r²SCAN gives BaAgSn (space group Imm2) (remark: metallic, and in good metals electrons carry most of the heat) a bulk over shear modulus of 1.70, a longitudinal sound speed of 3.30 km/s, a transverse sound speed of 1.89 km/s, a mean sound speed of 2.10 km/s, a Debye temperature of 201 K and a minimum lattice thermal conductivity of 0.41 W/(m K).
r²SCAN gives Na2HTeSO5F3 (space group No. 14) a bulk over shear modulus of 2.24, a longitudinal sound speed of 3.96 km/s, a transverse sound speed of 2.09 km/s, a mean sound speed of 2.34 km/s, a Debye temperature of 300 K and a minimum lattice thermal conductivity of 0.84 W/(m K).
r²SCAN predicts that CuZnAuF6 (space group C2/c) has a bulk over shear modulus of 3.50, a longitudinal sound speed of 3.84 km/s, a transverse sound speed of 1.75 km/s, a mean sound speed of 1.97 km/s, a Debye temperature of 248 K and a minimum lattice thermal conductivity of 0.73 W/(m K).
r²SCAN gives Ca4Ga3Sn (space group Pmm2) (remark: metallic, and in good metals electrons carry most of the heat) a bulk over shear modulus of 1.45, a longitudinal sound speed of 4.63 km/s, a transverse sound speed of 2.78 km/s, a mean sound speed of 3.07 km/s, a Debye temperature of 303 K and a minimum lattice thermal conductivity of 0.62 W/(m K).
r²SCAN predicts that AuSbAs2 (space group No. 12) (remark: metallic, and in good metals electrons carry most of the heat) has a bulk over shear modulus of 2.06, a longitudinal sound speed of 3.72 km/s, a transverse sound speed of 2.02 km/s, a mean sound speed of 2.26 km/s, a Debye temperature of 238 K and a minimum lattice thermal conductivity of 0.54 W/(m K).
r²SCAN predicts that Ca4MgZn (space group P4/mmm) (remark: metallic, and in good metals electrons carry most of the heat) has a bulk over shear modulus of 1.52, a longitudinal sound speed of 4.66 km/s, a transverse sound speed of 2.76 km/s, a mean sound speed of 3.06 km/s, a Debye temperature of 285 K and a minimum lattice thermal conductivity of 0.55 W/(m K).
r²SCAN gives ZrVCr (space group Imma) (remark: metallic, and in good metals electrons carry most of the heat) a bulk over shear modulus of 4.15, a longitudinal sound speed of 4.51 km/s, a transverse sound speed of 1.93 km/s, a mean sound speed of 2.18 km/s, a Debye temperature of 255 K and a minimum lattice thermal conductivity of 0.72 W/(m K).
r²SCAN gives Ti8C3ON4 (space group No. 166) (remark: metallic, and in good metals electrons carry most of the heat) a bulk over shear modulus of 1.40, a longitudinal sound speed of 10.1 km/s, a transverse sound speed of 6.13 km/s, a mean sound speed of 6.77 km/s, a Debye temperature of 944 K and a minimum lattice thermal conductivity of 2.7 W/(m K).
r²SCAN predicts that Rh3CuGa2 (space group No. 164) (remark: metallic, and in good metals electrons carry most of the heat) has a bulk over shear modulus of 2.46, a longitudinal sound speed of 5.55 km/s, a transverse sound speed of 2.85 km/s, a mean sound speed of 3.19 km/s, a Debye temperature of 402 K and a minimum lattice thermal conductivity of 1.1 W/(m K).
r²SCAN predicts that Sc5Ge2Te2 (space group No. 64) (remark: metallic, and in good metals electrons carry most of the heat) has a bulk over shear modulus of 1.59, a longitudinal sound speed of 4.99 km/s, a transverse sound speed of 2.92 km/s, a mean sound speed of 3.24 km/s, a Debye temperature of 344 K and a minimum lattice thermal conductivity of 0.77 W/(m K).
r²SCAN gives Y4Ga2O (space group No. 11) (remark: metallic, and in good metals electrons carry most of the heat) a bulk over shear modulus of 2.02, a longitudinal sound speed of 4.56 km/s, a transverse sound speed of 2.49 km/s, a mean sound speed of 2.78 km/s, a Debye temperature of 285 K and a minimum lattice thermal conductivity of 0.63 W/(m K).
r²SCAN predicts that ordered InSn0.5Si0.5P2 (space group No. 42) (remark: metallic, and in good metals electrons carry most of the heat) has a bulk over shear modulus of 1.78, a longitudinal sound speed of 4.86 km/s, a transverse sound speed of 2.75 km/s, a mean sound speed of 3.06 km/s, a Debye temperature of 318 K and a minimum lattice thermal conductivity of 0.70 W/(m K).
r²SCAN predicts that KLi2As (space group Pmmn) has a bulk over shear modulus of 1.53, a longitudinal sound speed of 4.22 km/s, a transverse sound speed of 2.50 km/s, a mean sound speed of 2.76 km/s, a Debye temperature of 288 K and a minimum lattice thermal conductivity of 0.63 W/(m K).
r²SCAN predicts that Sr2Rh4GaSn3 (space group P-4m2) (remark: metallic, and in good metals electrons carry most of the heat) has a bulk over shear modulus of 3.35, a longitudinal sound speed of 4.24 km/s, a transverse sound speed of 1.96 km/s, a mean sound speed of 2.21 km/s, a Debye temperature of 236 K and a minimum lattice thermal conductivity of 0.59 W/(m K).
r²SCAN predicts that Zn3MnSe4 (space group No. 215) has a bulk over shear modulus of 2.47, a longitudinal sound speed of 4.34 km/s, a transverse sound speed of 2.22 km/s, a mean sound speed of 2.49 km/s, a Debye temperature of 259 K and a minimum lattice thermal conductivity of 0.60 W/(m K).
r²SCAN predicts that CoTi3S6 (space group P-31c) (remark: metallic, and in good metals electrons carry most of the heat) has a bulk over shear modulus of 1.30, a longitudinal sound speed of 6.13 km/s, a transverse sound speed of 3.78 km/s, a mean sound speed of 4.17 km/s, a Debye temperature of 481 K and a minimum lattice thermal conductivity of 1.1 W/(m K).
r²SCAN gives ordered ZrGe0.5Si0.5Se (space group No. 115) (remark: metallic, and in good metals electrons carry most of the heat) a bulk over shear modulus of 1.49, a longitudinal sound speed of 5.60 km/s, a transverse sound speed of 3.33 km/s, a mean sound speed of 3.69 km/s, a Debye temperature of 412 K and a minimum lattice thermal conductivity of 0.96 W/(m K).
r²SCAN gives SrPt6Al12 (space group R-3m) (remark: metallic, and in good metals electrons carry most of the heat) a bulk over shear modulus of 1.81, a longitudinal sound speed of 5.14 km/s, a transverse sound speed of 2.90 km/s, a mean sound speed of 3.23 km/s, a Debye temperature of 372 K and a minimum lattice thermal conductivity of 0.91 W/(m K).
r²SCAN gives skutterudite EuFe4Sb12 (remark: metallic, and in good metals electrons carry most of the heat) a bulk over shear modulus of 1.30, a longitudinal sound speed of 4.36 km/s, a transverse sound speed of 2.69 km/s, a mean sound speed of 2.96 km/s, a Debye temperature of 311 K and a minimum lattice thermal conductivity of 0.67 W/(m K). Experimentally, it has a mean speed of sound of 2.79 km/s (filled skutterudite, powder, 57Fe nuclear inelastic scattering).
r²SCAN predicts that Mg2RhGa3 (space group No. 194) (remark: metallic, and in good metals electrons carry most of the heat) has a bulk over shear modulus of 2.27, a longitudinal sound speed of 5.08 km/s, a transverse sound speed of 2.68 km/s, a mean sound speed of 2.99 km/s, a Debye temperature of 351 K and a minimum lattice thermal conductivity of 0.90 W/(m K).
r²SCAN predicts that CsTe2O6 (space group R-3m) has a bulk over shear modulus of 1.56, a longitudinal sound speed of 6.16 km/s, a transverse sound speed of 3.62 km/s, a mean sound speed of 4.01 km/s, a Debye temperature of 477 K and a minimum lattice thermal conductivity of 1.2 W/(m K).
r²SCAN predicts that Ba5Pt2Ge (space group No. 140) (remark: metallic, and in good metals electrons carry most of the heat) has a bulk over shear modulus of 2.56, a longitudinal sound speed of 2.59 km/s, a transverse sound speed of 1.31 km/s, a mean sound speed of 1.47 km/s, a Debye temperature of 134 K and a minimum lattice thermal conductivity of 0.27 W/(m K).
r2SCAN+rVV10 gives Y4IrTe3 (space group Cmmm) (remark: metallic, and in good metals electrons carry most of the heat) a bulk over shear modulus of 1.94, a longitudinal sound speed of 3.97 km/s, a transverse sound speed of 2.19 km/s, a mean sound speed of 2.45 km/s, a Debye temperature of 239 K and a minimum lattice thermal conductivity of 0.50 W/(m K).
r²SCAN gives Zn3Sn2O7 (space group Cmc21) a bulk over shear modulus of 2.33, a longitudinal sound speed of 6.52 km/s, a transverse sound speed of 3.41 km/s, a mean sound speed of 3.81 km/s, a Debye temperature of 509 K and a minimum lattice thermal conductivity of 1.5 W/(m K).